Compound & Space group & Case & expt. & Functional & Calculated minimum direct band gap [eV] \\
\hline
RbCaLuF6 & P-6 & - & - & PBE0-1/3 & 11.34 \\
Mg2HgZn2Te5 & I-4m2 & at 1.5 GPa & - & r²SCAN & 1.541 \\
Rb₂InScS₄ & P-3m1, no. 164 & - & - & GGA-PBEsol & 2.095 \\
clinocervantite (antimony tetroxide) & - & - & SbO2 (Pna21): band gap = 3.26 eV (powder, UV-vis absorption at room temperature) & WC & 2.345 \\
krypton (Kr) & P6₃/mmc, no. 194 & uniaxial strain ∥ [1-100]: +2% & unstrained Kr (Fm-3m): band gap = 11.6 eV (exciton series limit in absorption and reflection) & ωB97X & 12.91 \\
AgCuSc2Se4 & I-42m & +1.5% uniaxial strain along [001] & - & mBJ & 1.618 \\
CaZrN2 & R-3m & - & - & r2SCAN+rVV10 & 1.442 \\
chalcopyrite CdGeP2 & I-42d & - & band gap = 1.8 eV (0 K) & r²SCAN & 1.248 \\
ScIn₂N₃ & Immm, no. 71 & - & - & TM & 1.348 \\
Ga₂AlB₂As₅ & Cm, no. 8 & - & - & B3PW91 & 1.654 \\
ceria (CeO2) & Fm-3m & - & smallest direct gap = 3.37 eV (fluorite, powder, diffuse reflectance) & LDA & 1.958 \\
CaTi2O5 & C2 & - & - & r2SCAN0 & 5.490 \\